Task: estimate the r²SCAN result for Sc3IrGa3Si2 (space group P-62m).
Answer: formation energy -0.83 eV per atom

Q: What does r²SCAN+rVV10 give for C10H8CdN6Se2 (space group P21/c)?
A: The shear modulus is 4.8 GPa, the Young's modulus is 12.8 GPa, the Poisson ratio is 0.34, the density is 2.40 g/cm³, the hydrostatic bulk modulus is 13.2 GPa and the universal anisotropy index is 3.8.

Q: What does HSE06 give for orthorhombic ISSc (space group Pmmn)?
A: The calculated least direct gap is 2.66 eV.

Q: What does r²SCAN+rVV10 give for rock salt-structured titanium nitride (110) with a rhodium(001) overlayer?
A: The work of separation is 4.03 J/m², the work of adhesion (at most twice the metal's surface energy) is 4.03 J/m², the contact angle is 71.9 degrees and the spacing is 1.97 Å.

Task: estimate the r²SCAN result for monoclinic B₂MgO₄ (space group C2/c).
Answer: calculated band gap 7.64 eV

Task: estimate the r²SCAN result for WNi2Rh2 (space group C2/m).
Answer: interband ε2 (3 eV) 28 and interband ε2 (5 eV) 8.6

Q: What does r²SCAN give for monoclinic N₂RuZr (space group C2/m)?
A: The density is 8.575 g/cm³, the mean distance to the nearest neighbour is 2.159 Å, the lattice constant a is 13.56 Å, the lattice constant b is 3.306 Å, the lattice constant c is 5.937 Å and the β of the conventional cell is 105.9 °.

Q: What does r²SCAN give for B32 InNa?
A: The permittivity at 633 nm (ε1) is 15 and the permittivity at 633 nm (ε2) is 55.

Q: What does r²SCAN give for monoclinic Ni₃Pt₄Ta₂ (001) (space group C2/m) (slab thickness = 22.6 Å)?
A: The surface energy is 2.56 J/m².

Task: estimate the r²SCAN+U+rVV10 result for FeF4 (space group P21/c) (at 300 K).
Answer: lattice thermal conductivity 2.8 W/(m K), isotopically pure lattice thermal conductivity 2.8 W/(m K), lattice thermal conductivity in 100 nm grains 2.5 W/(m K), lattice thermal diffusivity 1.0 mm²/s, isochoric heat capacity 2.82 MJ/(m³ K) and heat capacity weighted anharmonic linewidth percent of frequency 4.2

Task: estimate the HSE06 result for monoclinic S₃Th (space group P2₁/m).
Answer: calculated band gap 2.84 eV

Task: estimate the GGA-PBEsol result for orthorhombic ordered SnSi₁.₅Ge₀.₅C₂ (010) (space group Imm2) (slab thickness = 6.9 Å).
Answer: density of states within about 0.2 eV of the Fermi level 0.254 states/eV per atom

Q: What does HSE06 give for orthorhombic Cu₃SSe₂ (space group Cmcm)?
A: The calculated band gap is 0.00 eV.

Q: What does HSE06 give for monoclinic Mn₆O₁₂Sr (space group C2/m)?
A: The sizes of the largest moments within atomic spheres (Mn) is 3.27 μB.

Task: estimate the r²SCAN result for tetragonal FeMn₂NZn (space group P4/mmm).
Answer: formation energy -0.28 eV per atom

Q: What does r²SCAN+rVV10 give for a self-localized hole in ottemannite S₃Sn₂ (remark: no self-trapped carrier was found)?
A: The trapping energy is 0.00 eV.

Q: What does r²SCAN+D4 give for 3R-CS₂Ta₂ (space group R3̄m)?
A: The bulk modulus is 70 GPa.

Experiment gives CeO4Si (I41/amd) a bulk modulus of 171 GPa (zircon, powder, 300 K, high-pressure synchrotron XRD).
Q: What does r²SCAN give for zircon-type CeO₄Si?
A: The calculated least direct gap slope with log volume is -4.66 eV and the hydrostatic bulk modulus is 163 GPa.

Q: What does r²SCAN+rVV10 give for monoclinic AgBF₄I (space group C2/m)?
A: The electrons per atom (filled shells, Ag 4d) is 9.8, the band centre from the valence band top (filled shells, Ag 4d) is -2.09 eV, the electrons per atom (filled shells, B 2p) is 0.8, the band centre from the valence band top (filled shells, B 2p) is -6.97 eV, the electrons per atom (filled shells, I 5p) is 4.9 and the band centre from the valence band top (filled shells, I 5p) is -2.13 eV.

Task: estimate the r²SCAN result for rhombohedral CaGa₄PdRh₂ (space group R3̄m).
Answer: plasma frequency 4.50 eV, rms Fermi velocity 5.69 ×10⁵ m/s, resistivity times mean free path 16.2 ×10⁻¹⁶ Ω m², lowest plasma frequency 2.18 eV, highest plasma frequency 5.29 eV and resistivity times mean free path along best axis 12.4 ×10⁻¹⁶ Ω m²

Task: estimate the HSE06+SOC result for IrAsS4 (space group C2/m).
Answer: undoped Seebeck coefficient (best conducting, 600 K) -390 μV/K, undoped Seebeck coefficient (best conducting, 900 K) -240 μV/K, undoped Seebeck coefficient (second, 600 K) -466 μV/K, undoped Seebeck coefficient (second, 900 K) -342 μV/K, undoped Seebeck coefficient (third, 600 K) 105 μV/K and undoped Seebeck coefficient (third, 900 K) 45 μV/K

Q: What does r²SCAN+rVV10 give for PbTi₃O₇(100) (P2₁/m) with a germanium telluride (110) (Fm3̄m) overlayer?
A: The work of separation is 0.45 J/m², the shortest distance across is 1.85 Å and the interface dipole is 1.02 eV.

Task: estimate the GGA-PBEsol result for rhombohedral Al₃In₄P₄Sb₃ (space group R3m).
Answer: volume 26.9 Å³ per atom

Q: What does r²SCAN give for orthorhombic Ag₁₄AlZn (space group Amm2)?
A: The resistivity times mean free path along worst axis is 12.3 ×10⁻¹⁶ Ω m².

Task: estimate the HSE06 result for a Ni dopant on a Si site in a-Si₂N₂O (averaged over sites) (remark: this method missed its lab check in oxides; a learned potential made the glass).
Answer: vertical level above valence band (charge -2 to -1) 1.47 eV and vertical level below conduction band (charge -2 to -1) 3.31 eV

Task: estimate the r²SCAN result for monoclinic Ba₂Fe₂Ge₂N (space group C2/m).
Answer: Curie Weiss temperature -1680 K

Q: What does r²SCAN+rVV10 give for orthorhombic AgFrPaS₃ (space group Cmcm)?
A: The mean Bader basin volume (Fr) is 40.5 Å³, the mean Bader basin volume (Ag) is 19.6 Å³, the mean Bader basin volume (Pa) is 20.2 Å³ and the mean Bader basin volume (S) is 30.0 Å³.

Task: estimate the r²SCAN result for rhombohedral CdPb₄STe₄ (space group R3̄m).
Answer: lowest optical phonon at the zone centre (negative if imaginary) 24.70 cm⁻¹

Q: What does r²SCAN give for trigonal HgMgSe₃Zn (space group P3m1) (-3% equibiaxial strain in (112̄0), other strain components zero)?
A: The calculated smallest direct gap is 0.819 eV.

Q: What does HSE06 give for a native O interstitial in orthorhombic CaGe₂O₅ (remark: further charges may be stable)?
A: The transition level above valence band (+1/0) is 1.21 eV, the transition level below conduction band (+1/0) is 3.67 eV, the transition level above valence band (0/-1) is 3.06 eV, the transition level below conduction band (0/-1) is 1.82 eV, the transition level above valence band (-1/-2) is 3.07 eV and the transition level below conduction band (-1/-2) is 1.81 eV.

Q: What does r²SCAN give for SrMg5In6 (space group Cmmm)?
A: The plasma frequency is 6.24 eV, the rms Fermi velocity is 9.66 ×10⁵ m/s, the resistivity times mean free path is 12.9 ×10⁻¹⁶ Ω m², the lowest plasma frequency is 5.91 eV, the highest plasma frequency is 6.51 eV and the resistivity times mean free path along best axis is 12.1 ×10⁻¹⁶ Ω m².

Task: estimate the r²SCAN with HSE06 band edges result for a Co dopant on an Al site in monoclinic Al₂Ge₂O₇ (space group C2/c) (remark: further charges may be stable).
Answer: zero phonon line (hole capture at charge -1) 3.59 eV, relaxation energy (hole capture at charge -1) 0.92 eV, mean phonon energy (hole capture at charge -1) 86 meV, lower bound on the Huang Rhys factor (hole capture at charge -1) 10.6, classical barrier to nonradiative capture (hole capture at charge -1) 1.95 eV and emission peak if radiative (hole capture at charge -1) 2.67 eV